DFT results

orthorhombic Mn14FeGa in Cmmm, No. 65 was studied in r2SCAN, where its Drude plasma energy ħΩ_p equals 3.28 eV, its root-mean-square Fermi velocity equals 3.04 ×10⁵ m/s, its product of resistivity and mean free path equals 15.5 ×10⁻¹⁶ Ω m², its minimum plasma frequency equals 2.80 eV, its maximum plasma frequency equals 4.00 eV and its electrical resistivity times electron mean free path (ρ·λ) for transport along the best axis equals 11.8 ×10⁻¹⁶ Ω m².
In2SiS3 in P-1 was studied in r2SCAN+SOC (remark: The undoped crystal's own electrons and holes change the coefficient by 10 μV/K or more up to 10¹⁸ per cm³ at 900 K, and the second set's often at heavier doping and lower temperature too. Those values hang on the gap, and on giving electrons and holes the same relaxation time. r2SCAN usually makes a gap too narrow. HSE06 gives these bands a gap of 1.02 eV), where its intrinsic Seebeck coefficient at 600 K equals -23 μV K⁻¹ and its intrinsic Seebeck coefficient at 900 K equals -5 μV K⁻¹.
Within r2SCAN+rVV10 with HSE06 band edges, Si(100) on Bi2GeO5(100) is found to have a valence band step from the substrate to the film of 2.19 eV.
Within r2SCAN+rVV10, monoclinic ordered Cs0.5Na1.5TlI3 in C2/m, No. 12 is found to have an E above hull of 36 meV atom⁻¹, an atomisation energy per atom of 2.71 eV atom⁻¹, a mass per unit volume of 4.84 g cm⁻³ and a formation energy E_f calculated with spin–orbit coupling (SOC) of -1.205 eV atom⁻¹.
orthorhombic Sr2BiSb2 in Immm, No. 71 was studied in r2SCAN+rVV10, where its Drude plasma energy ħΩ_p equals 4.36 eV, its root-mean-square Fermi velocity equals 7.70 ×10⁵ m/s, its product of resistivity and mean free path equals 22.6 ×10⁻¹⁶ Ω m², its minimum plasma frequency equals 1.12 eV, its maximum plasma frequency equals 6.70 eV and its electrical resistivity times electron mean free path (ρ·λ) for transport along the best axis equals 10.5 ×10⁻¹⁶ Ω m².
Within r2SCAN+D3, zabuyelite (lithium carbonate) is found to have a lattice constant a of 8.314 angstrom, a length of lattice vector b of 4.955 angstrom, a c-axis lattice parameter of 6.040 angstrom and a β of 114.67 degrees. In the lab, it shows a = 8.361, b = 4.977, c = 6.196 Å (298 K, neutron powder diffraction, on the paper's own axes).
H in an interstitial position in tetragonal KNaLaNbO5 in P4/nmm, No. 129 (in the growth that favours it most) was studied in r2SCAN with HSE06 band edges, where its defect formation energy of the +1 charge state for EF at the valence band edge equals -1.93 eV and its defect formation energy of the -1 charge state for EF at the valence band edge equals 4.69 eV.
Within r2SCAN, LaPtGa2 in Cmcm is found to have a formation energy from the elements of -1.01 eV atom⁻¹.
Within r2SCAN, monoclinic Ti3GaC in P2/m, No. 10 is found to have an absorption cross section per particle volume (C_abs/V) for a small sphere immersed in water, 400 to 700 nm of 13 μm²/μm³ and an absorption cross section per particle volume (C_abs/V) for a small sphere immersed in water, 700 to 1350 nm of 5.0 μm²/μm³.
Within r2SCAN, cubic dicalcium stannide in Fm-3m, No. 225 is found to have an electron Fröhlich parameter αe of 0.552, an electron polaron stabilization energy of 13 meV, a polaron effective mass m*p (electron) of 0.47 m_e, a dimensionless Fröhlich hole–phonon coupling constant of 1.51, a hole-polaron binding energy Eb of 35 meV and a polaronic hole mass of 4.8 m_e.
Within PET-OMat-S (machine-learned potential), monoclinic NiCu2Sn4 in C2/m, No. 12 (+2% uniaxial strain along [001], other dimensions held) is found to have a lowest zone-centre optic mode frequency (negative when imaginary) of 58.72 cm-1.
tetragonal HfZnGe in I4/mmm, No. 139 was studied in r2SCAN, where its bulk elastic modulus equals 123 GPa.
Within r2SCAN, monoclinic Ca2LaScS4 in P2/m, No. 10 is found to have a perceptual lightness L* of 38, a color coordinate a* of 2, a CIE b* of 5 and a chroma C* of 6.
Within r2SCAN+rVV10, triclinic Y3InO in P1, No. 1 is found to have an elastic tensor component C24 of 15.8 GPa, an elastic tensor component C25 of 1.8 GPa, an elastic tensor component C26 of 0.2 GPa, an elastic tensor component C34 of 7.0 GPa, an elastic tensor component C35 of 0.6 GPa and an elastic tensor component C36 of 8.6 GPa.
monoclinic Li2CrOF5 in Cm, No. 8 was studied in r2SCAN (remark: without LO-TO splitting), where its highest Γ-point phonon frequency equals 1052 cm-1.
Within r2SCAN+rVV10, triclinic C28H26N4S4 in P-1, No. 2 is found to have an electron effective mass m* of 18.00 m_e.
post-perovskite ferric oxide was studied in r2SCAN+U, where its net magnetization equals 0.00 T and its energy by which FM order is favored over the best competing order equals -174 meV per magnetic atom. When Fe2O3 (γ) is measured, the saturation magnetisation is 0.503 T.
Within r2SCAN, Hf3TaNi12 in P4/mmm is found to have a N(EF) of 0.73 per eV per atom.
Within PBEsol, tetragonal Sr4PbSe5 in I4/m, No. 87 (on the lattice of Sr4PbS5) (remark: without LO-TO splitting) is found to have a highest Γ-point phonon frequency of 187 cm-1.
La6Co2Zn in Immm was studied in r2SCAN, where its La-5d N(EF) per eV per La atom equals 0.81, its La-4f N(EF) per eV per La atom equals 0.089, its Co-3d N(EF) per eV per Co atom equals 0.56 and its Zn-3d N(EF) per eV per Zn atom equals 0.017.
Within r2SCAN, cubic Ga4As3N in P-43m, No. 215 (at 600 K) (remark: metallic, and in good metals electrons carry most of the heat; the lattice part leaves out scattering by electrons, so may be too high) is found to have a phonon thermal conductivity (κph) of 9.5 W m-1 K-1, an isotopically pure lattice thermal conductivity of 9.5 W m-1 K-1, a phonon thermal conductivity for a grain size of 100 nm of 5.4 W m-1 K-1, a lattice contribution to the thermal diffusivity of 4.6 mm²/s, a CV/V of 2.08 MJ/(m³ K) and a heat-capacity-weighted relative anharmonic linewidth (% of phonon frequency) of 1.7.
Within r2SCAN, trigonal CaInAlF6 in P312, No. 149 is found to have a most intense Raman peak of 521 cm-1, an integrated intensity of the strongest Raman line as a percentage of the total of 42, a Raman efficiency of the strongest peak of 14 ×10⁻⁹ per cm per sr, a total Raman scattering efficiency S of 34 ×10⁻⁹ per cm per sr and a Tr(ε∞)/3 of 2.31.
Within HSE06+SOC, holes in monoclinic RbVO2(SeO4)·3H2O in P2_1, No. 4 (remark: The holes are so heavy that they may hop rather than move in bands, which the calculation assumes) is found to have a Seebeck coefficient at 900 K and a carrier concentration of 1e+18 cm⁻³ of 799 μV K⁻¹, a Seebeck coefficient at 900 K and a carrier concentration of 1e+19 cm⁻³ of 601 μV K⁻¹, a Seebeck coefficient at 900 K and a carrier concentration of 1e+20 cm⁻³ of 402 μV K⁻¹ and a Seebeck coefficient at 900 K and a carrier concentration of 1e+21 cm⁻³ of 200 μV K⁻¹.
Te on Cd's site in Mg3CdTe4 in P-4m2 was studied in HSE06 (remark: further charges may be stable), where its transition level ε(2+/1+) measured from the VBM equals 0.38 eV, its transition level ε(2+/1+) measured down from the CBM equals 2.40 eV, its transition level ε(1+/0) measured from the VBM equals 0.74 eV, its donor ionization energy (1+/0) equals 2.03 eV, its transition level ε(0/2−) measured from the VBM equals 1.74 eV and its transition level ε(0/2−) measured down from the CBM equals 1.03 eV.